Formula; Space group; Case; Functional; Remark; Result; measured
Ga2PbTe; I-42d, no. 122; (110)-oriented surface; r2SCAN+rVV10; -; surface energy 0.47 J/m2; -
Tl2BaCeSe4; P2/m, no. 10; -; r2SCAN+rVV10; -; computed least direct gap with spin-orbit coupling 0.25 eV; -
marcasite FeS2; Pnnm, no. 58; Br substituting for S (BrS); r2SCAN with HSE06 band edges; -; "zero phonon line (hole capture at charge 0) 1.32 eV; relaxation energy (hole capture at charge 0) 0.19 eV; mean phonon energy (hole capture at charge 0) 38 meV; lower bound on the Huang Rhys factor (hole capture at charge 0) 5.1; classical barrier to nonradiative capture (hole capture at charge 0) 1.64 eV; emission peak if radiative (hole capture at charge 0) 1.13 eV"; -
K2Sn2O3; I213; -; r2SCAN meta-GGA; -; "vibrational free energy (50 K) 40 meV/atom; vibrational free energy (100 K) 36 meV/atom; vibrational free energy (200 K) 18 meV/atom; vibrational free energy (298 K) -10 meV/atom; vibrational free energy (600 K) -136 meV/atom; vibrational free energy (1000 K) -362 meV/atom"; -
K3AmF8; I4/mmm, no. 139; -; r2SCAN meta-GGA; has imaginary modes; "most imaginary phonon frequency -89 cm-1; highest phonon frequency 490 cm-1"; -
MgZn2Se3; Cc, no. 9; (101)-oriented surface, top layer MgZn2Se3, then MgZn2Se3, from the bulk band edges; HSE06 hybrid DFT; -; surface electron affinity 3.64 eV; -
SrMo2Si2C; P4/mmm, no. 123; -; r2SCAN meta-GGA; -; "wavelength (dip in reflectance) 410 nm; reflectance (dip in reflectance) 43 %"; -
Ba2AuSb; Fm-3m, no. 225; +3% biaxial strain in the (001) plane; TM; -; volume 35.4 Å³/atom; -
C20H16O2; P-1; -; r2SCAN+rVV10; -; "energy above hull 198 meV/atom; cohesive energy 5.26 eV/atom; density 1.42 g/cm³"; -
FeCoRuGe; P3m1; P3m1 order with 67% unlike pairs; HSE06 hybrid DFT; -; magnetic moment 1.25 μB/atom; FeCoRuGe (F-43m): saturation moment per atom = 1.25 μB (5 K, isothermal magnetisation)
BaAlGeF; P4/nmm; -; DFT-LDA; -; volume 20.9 Å³/atom; -
Na3HCl2; P-3m1; -; r2SCAN meta-GGA; -; "lowest optical phonon at the zone centre (negative if imaginary) 85.09 cm⁻¹; mean electronic relative permittivity 2.547; long-wavelength refractive index (mean over directions) 1.596; birefringence (extraordinary less ordinary index) -0.018"; -